Simulation summary

r²SCAN+SOC gives Fe4Ni3 in P6/mmm a MAE density of -2.32 MJ/m³, a magnetic anisotropy energy (MAE) of -0.17 meV per magnetic atom and a net spin magnetization of 1.94 T.
r²SCAN+SOC gives intermetallic VRh3Pt12 in P4/mmm, #123 a MAE density of 0.25 MJ/m³, a magnetic anisotropy energy (MAE) of 0.37 meV per magnetic atom and a net spin magnetization of 0.13 T.
r²SCAN+SOC gives the potassium lead manganese chloride K2PbMnCl6 in C2/m, #12 a MAE density of 0.015 MJ/m³ and a magnetic anisotropy energy (MAE) of 0.027 meV per magnetic atom.
r²SCAN+SOC predicts that PdPt4Cu in P4/mmm has a MAE density of -0.088 MJ/m³, a magnetic anisotropy energy (MAE) of -0.016 meV per magnetic atom and a net spin magnetization of 0.11 T.
r²SCAN+SOC predicts that Mn2AlC in P63/mmc has a MAE density of -0.66 MJ/m³ and a magnetic anisotropy energy (MAE) of -0.093 meV per magnetic atom.
Experiment gives Fe0.25Co0.25Ni0.25Pt0.25 (alloy, Fm-3m) a saturation moment per atom of 1.456 μB (50 K, isothermal magnetization curve). r²SCAN+SOC gives intermetallic FeCoNiPt in Pmmm, #47 a MAE density of 5.44 MJ/m³, a magnetic anisotropy energy (MAE) of 0.56 meV per magnetic atom, a μ₀H_K of 9.6 T, a magnetic hardness parameter √(K/(μ₀M_s²)) of 1.83, an upper limit of the energy product of 404 kJ/m³ and a net spin magnetization of 1.42 T.
r²SCAN+SOC predicts that intermetallic CoPt9Cu2 in P4/mmm, #123 has a MAE density of 0.14 MJ/m³ and a magnetic anisotropy energy (MAE) of 0.16 meV per magnetic atom.
r²SCAN+SOC predicts that intermetallic Y2Ni16Zn in R3m, #160 has a MAE density of 0.56 MJ/m³, a μ₀H_K of 3.9 T, a magnetic hardness parameter √(K/(μ₀M_s²)) of 2.34, an upper limit of the energy product of 26 kJ/m³ and a net spin magnetization of 0.36 T.
r²SCAN+SOC gives the sodium calcium ruthenium oxide Na3Ca2RuO6 in C2/m, #12 a MAE density of 0.15 MJ/m³ and a magnetic anisotropy energy (MAE) of 0.14 meV per magnetic atom.
r²SCAN+SOC gives Ni3Rh2Pt4 in C2/m a MAE density of 2.57 MJ/m³, a magnetic anisotropy energy (MAE) of 0.39 meV per magnetic atom, a μ₀H_K of 11 T, a magnetic hardness parameter √(K/(μ₀M_s²)) of 3.20, an upper limit of the energy product of 63 kJ/m³ and a net spin magnetization of 0.56 T.
r²SCAN+SOC gives intermetallic Ni2RhPt9 in P4/mmm, #123 a MAE density of -1.09 MJ/m³, a magnetic anisotropy energy (MAE) of -0.39 meV per magnetic atom and a net spin magnetization of 0.39 T.
r²SCAN+SOC gives the barium aluminum ruthenium oxide Ba2AlRuO6 in Fm-3m, #225 a MAE density of 0.26 MJ/m³ and a magnetic anisotropy energy (MAE) of 0.20 meV per magnetic atom.
r²SCAN+SOC gives Ca2Fe2Si2C in C2/m a MAE density of 0.12 MJ/m³ and a magnetic anisotropy energy (MAE) of 0.042 meV per magnetic atom.
r²SCAN+SOC gives MnPtAuZn in P4mm a MAE density of -1.88 MJ/m³ and a magnetic anisotropy energy (MAE) of -0.71 meV per magnetic atom.
r²SCAN+SOC predicts that intermetallic Ni7Pt2Cu in P-1, #2 has a MAE density of 4.79 MJ/m³, a magnetic anisotropy energy (MAE) of 0.50 meV per magnetic atom, a μ₀H_K of 21 T, a magnetic hardness parameter √(K/(μ₀M_s²)) of 4.23, an upper limit of the energy product of 67 kJ/m³ and a net spin magnetization of 0.58 T.
r²SCAN+SOC predicts that the lanthanum chromium nitride La2CrN3 in Immm, #71 has a MAE density of 0.24 MJ/m³ and a magnetic anisotropy energy (MAE) of 0.14 meV per magnetic atom.